[r2SCAN+rVV10] SrCa2Se3 in Immm: Ca NQCC (absolute value) = 0.486 MHz, highest-frequency Ca NQR line = 0.102 MHz
[r2SCAN+rVV10] BaSr2Po3 in P-3m1, #164: E_f = -1.79 eV per atom
[r2SCAN+rVV10] AgCd2AlTe4 (silver cadmium aluminum telluride) in I-42m, #121: energy separation ΔE to the next valence band = 0.04 eV
[r2SCAN+rVV10] Cs2ZnSiS4 in Fddd, #70: energy separation ΔE to the next valence band = 0.03 eV
[r2SCAN+rVV10] Tl3BiI6 (thallium bismuth iodide) in P21/c, #14: theoretical density = 6.62 g/cm³, energy relative to competing phases = -8 meV/atom, E_coh = 2.48 eV per atom
[r²SCAN] Sc-Ga compound ScGa3 in I4/mmm, #139: calculated electronic band gap = 0.00 eV; vs measured: ScGa3 (Pm-3m): band gap 0 eV (a metal, no gap)
[r2SCAN+rVV10] Rb2KGaBr4 (rubidium potassium gallium bromide) in P2/m, #10: electron effective mass for density of states calculations = 0.88 m_e, 300 K effective density of conduction-band states N_C = 2.1e+19 per cm³, energy separation to the next conduction band = 0.79 eV, effective mass (holes) = 4.3 m_e, effective hole mass for density of states calculations = 7.1 m_e, effective density of states for holes at T = 300 K = 4.7e+20 per cm³
[r2SCAN+U] Tl2SrNpF8 (thallium strontium neptunium fluoride) in Pmmm, #47: Np–F nearest-neighbor distance = 2.22 Å, Sr–F nearest-neighbor distance = 2.48 Å, Tl–F nearest-neighbor distance = 2.67 Å
[r2SCAN+rVV10] hexagonal ScTe(10-10) on a trigonal CaZn2P2(0001) substrate (remark: this method failed a lab check: work of separation): work of separation (WoS) = 0.266 J/m2
[r²SCAN] Ba-Mg-Sn compound Ba2Mg3Sn4 in C2/m, #12, Sn-119 Mossbauer data: average isomer shift relative to CaSnO3 or SnO2 = 1.98 mm/s
[r2SCAN+rVV10] BaSn2S5 (barium tin sulfide) in Pccn, #56, (001) slab, outermost layer Ba, subsurface 3 S, from the bulk band edges: surface ionization energy = 5.53 eV
[r²SCAN] Rh4Pd2Sn2B (rhodium palladium tin boride) in I4/mmm, #139: Fermi-level density of states g(E_F) in the presence of SOC = 0.69 per eV per atom
[r²SCAN] Na3ScCl6 (sodium scandium chloride) in R-3, #148: static relative permittivity = 6.6
[r²SCAN] Sr in Cu at 600 K: grain boundary segregation free energy = -1.96 eV, E_seg,min = -2.33 eV, excess volume per solute atom = 20.6 Å3
[r²SCAN] Sr3Pd20Si6 in Fm-3m: interband part of Im ε(ω) at a photon energy of 0.5 eV = 31, interband part of Im ε(ω) at a photon energy of 0.75 eV = 31, interband part of Im ε(ω) at a photon energy of 1 eV = 31, interband part of Im ε(ω) at a photon energy of 1.25 eV = 31, interband part of Im ε(ω) at a photon energy of 1.5 eV = 25, interband part of Im ε(ω) at a photon energy of 2 eV = 15
[r²SCAN] Pt5In2S6 in P21/c: number of electrons in occupied 5d states per Pt atom = 8.6, occupied Pt 5d band centre relative to the VBM = -3.77 eV, number of electrons in occupied 5s states per In atom = 1.7, occupied In 5s band centre relative to the VBM = -4.04 eV, number of electrons in occupied 5p states per In atom = 1.2, number of electrons in occupied 3p states per S atom = 4.4